Crystal  Space group  Method  Result  lab value
sodium iodide NaI  Fm$\bar{3}$m  optB88-vdW  effective isotropic shear modulus μ 10.1 GPa; aggregate Young's modulus 25.4 GPa; Poisson coefficient ν in the isotropic approximation 0.260; elastic constant C$_{11}$ 37.5 GPa; elastic constant C$_{12}$ 7.7 GPa; elastic constant C$_{13}$ 7.7 GPa  shear modulus 8.4 GPa, Young's modulus 22 GPa, Poisson's ratio 0.272 (isotropic average of measured elastic constants), C11 30.07 GPa (300 K), C12 9.12 GPa (cubic, single crystal)
intermetallic WPt$_{12}$Al$_3$  P4/mmm  r²SCAN  average Bader charge of W 1.44 e; average Bader charge of Pt -0.65 e; average Bader charge of Al 2.12 e  -